When Ba2CaN4W [Pmmn, orthorhombic] is calculated with DFT (r2SCAN), the energy above hull is 63 meV/atom, the cohesive energy is 5.31 eV/atom, the density is 5.93 g/cm³ and the formation energy with spin-orbit coupling is -1.143 eV/atom. When Cu2GeSe3 [Fdd2, orthorhombic] (P = 4 GPa) is calculated with DFT-PBEsol, the longest distance from Se to its first shell of neighbours is 2.466 Å and the change in volume is -4.909 %. We ran PBE0 on β-AgI [P6_3mc, hexagonal] and found that its calculated least direct gap is 3.20 eV. When AgI (P63mc) is measured, the band gap is 2.8 eV. When B2O13Sn5 [P2, monoclinic] is calculated with DFT (r2SCAN), the shear modulus is 77 GPa and the Young's modulus is 201 GPa.